We ran PBEsol+DMFT on AlB2-type CrB₂ (#191) (biaxial ε∥ = +2%, (0001) plane) and found that its calculated band gap is 0.00 eV. Experimentally, unstrained CrB2 (P6/mmm) has a band gap of 0 eV (a metal, no gap).
When Cs2BaNp2O7 (I4/mmm) is calculated with r²SCAN+U, the sizes of spin moments (with spin-orbit coupling, Np) is 1.63 μB.
We ran DFT-r2SCAN on Y₂AgGa₂ (#12) and found that its mean Bader charge (Y) is 1.62 e, its mean Bader charge (Ag) is -1.02 e and its mean Bader charge (Ga) is -1.12 e.
We ran r²SCAN+rVV10 on BaLaAs₂S₆ (#14) and found that its bulk modulus is 35 GPa.
When NaGdO₂ (#141) (T/K = 300) is calculated with DFT-r2SCAN, the median free path (heat carriers) is 66 nm, the median speed (heat carriers) is 2.9 km/s and the median lifetime (heat carriers) is 30 ps.
We ran DFT-r2SCAN on Hf₄Rh₅Pt (#12) and found that its states at Fermi level with spin-orbit coupling is 0.32 per eV per atom and its cohesive energy with spin-orbit coupling is 6.54 eV/atom.
We ran r²SCAN+rVV10 on Ba₄GeSiS₈ (#26) and found that its mean Bader charge (Ba) is 1.53 e, its mean Bader charge (Ge) is 1.43 e, its mean Bader charge (Si) is 2.73 e and its mean Bader charge (S) is -1.28 e.
We ran DFT-r2SCAN on ordered Hf₀.₇₅Ti₀.₂₅Ru (#229) and found that its formation energy is -0.83 eV per atom.
When C₁₃H₁₂Cl₂FeN₃O₃ (#2) is calculated with r²SCAN+rVV10, the electrons per atom (filled shells, C 2p) is 2.6, the band centre from the valence band top (filled shells, C 2p) is -5.15 eV, the electrons per atom (filled shells, O 2p) is 4.7, the band centre from the valence band top (filled shells, O 2p) is -3.62 eV, the electrons per atom (filled shells, Cl 3p) is 5.6 and the band centre from the valence band top (filled shells, Cl 3p) is -1.70 eV.
We ran Boltzmann equation in the hybrid HSE06 on K6CdTl6Pb6 (R-3) (temperature: 300) and found that its mean width of the phonons, as a share of their frequency, at 300 K by the Boltzmann equation in HSE06 is 16.16 %.
We ran PET-OMAD-S (machine-learned potential) on SrCu (#194) and found that its formation energy is -0.06 eV per atom.
When La₆CrGe₂S₁₄ (#1) is calculated with DFT-r2SCAN (remark: without LO-TO splitting), the highest zone-center phonon is 426 cm⁻¹.
When 1T-NiTe₂ is calculated with PBEsol + spin-orbit coupling, the electron phonon coupling lambda is 0.41, the three lowest branches share of lambda is 52 %, the superconducting temperature is 0.26 K, the superconducting temperature anisotropic is 0.35 K, the superconducting temperature by McMillan's formula is 0.30 K and the superconducting temperature by Allen and Dynes formula is 0.30 K.
We ran DFT-r2SCAN on Mn4Rh3Pt (R-3m) and found that its nearest neighbours (Mn–Rh) is 2.62 Å and its nearest neighbours (Mn–Pt) is 2.66 Å.
When Al3NPSb (P3m1) (on the lattice of Ga3NPSb) is calculated with DFT-r2SCAN (remark: doubtful), the density of states within about 0.2 eV of the Fermi level is 0.141 states/eV per atom and the Drude plasma energy (along c) is 1.519 eV.
When PdPt₂Cu (#123) is calculated with DFT-r2SCAN, the interband ε2 (0.5 eV) is 91, the interband ε2 (0.75 eV) is 59, the interband ε2 (1 eV) is 43, the interband ε2 (1.25 eV) is 34, the interband ε2 (1.5 eV) is 29 and the interband ε2 (2 eV) is 19.